Simulation summary

- B2 FeCo in Pm-3m, biaxially strained by +1.5% in the (110) plane: r²SCAN mean in-plane normal stress in the tension-positive convention 5.894 GPa
- CsRbSn2O3 in C2, on the lattice of CsKSn2O3: PBEsol frequency of the lowest Γ-point optical mode (negative values denote imaginary frequencies) 63.69 1/cm
- Bi2OS2 in C2/m: LDA calculated VBM–CBM gap 1.27 eV [measured: Bi2OS2 (P4/nmm): optical gap = 0.99 eV (from a Tauc plot that assumes a direct transition, at an unstated temperature, by diffuse reflectance, on a powder)]
- U6Pd4Cs2S17 in P4/mnc: r²SCAN Vzz at the Cs nucleus 5.38 ×10²¹ V/m², ηQ(Cs) 0.00, Cs quadrupolar coupling constant CQ (absolute value) 0.446 MHz, position of the highest-frequency peak in the cesium NQR spectrum 0.096 MHz
- Sr2Ca6Au in Fm-3m: r²SCAN imaginary part of the interband dielectric function at 0.5 eV 50, imaginary part of the interband dielectric function at 0.75 eV 29, imaginary part of the interband dielectric function at 1 eV 24, imaginary part of the interband dielectric function at 1.25 eV 15, imaginary part of the interband dielectric function at 1.5 eV 12, imaginary part of the interband dielectric function at 2 eV 5.7
- Ga5As3S3 in Pmm2, temp. 300 K: r²SCAN Λ_median of heat-carrying phonons 160 nm, median vg (heat carriers) 2.3 km/s, thermal-conductivity-weighted median phonon lifetime 55 ps
- LiZnPO4·H2O in Pna21: r²SCAN (remark: signs depend on the cell's orientation) linear electrooptic coefficient r42 (ionic term) 0.61 pm/V, linear electrooptic coefficient r23 (ionic term) 0.55 pm/V, linear electrooptic coefficient r13 (ionic term) 0.36 pm/V, linear electrooptic coefficient r33 (ionic term) 0.05 pm/V, linear electrooptic coefficient r51 (ionic term) 0.21 pm/V
- GaZn2NiSc4 in R-3m: r²SCAN elastic stiffness C11 164 GPa, elastic stiffness C12 62.8 GPa, elastic stiffness C13 45.9 GPa, elastic stiffness C33 179 GPa, elastic stiffness C44 46.6 GPa, elastic stiffness C14 -17.5 GPa
- RuNaKF6 in P-31c: r2SCAN shifted to the HSE06 gap RI (long-wavelength limit) 1.47, high-frequency dielectric constant 2.17, refractive index n (λ = 589 nm) 1.49, birefringence in the long-wavelength limit 0.017, double refraction for 589 nm light 0.022, direct absorption onset at α = 1 μm⁻¹ 2.57 eV
- V2UO8 in Pnma: r2SCAN shifted to the HSE06 gap RI (long-wavelength limit) 1.98, high-frequency dielectric constant 3.92, refractive index n (λ = 589 nm) 2.05, birefringence in the long-wavelength limit 0.093, double refraction for 589 nm light 0.113, Abbe coefficient 19
- Zn2BeSe3 in P3m1, 1 GPa: HISS frequency of the lowest Γ-point optical mode (negative values denote imaginary frequencies) 54.30 1/cm
- Bi2LiNa5O8 in Cmmm: HSE06 median energy of optical transitions 7.214 eV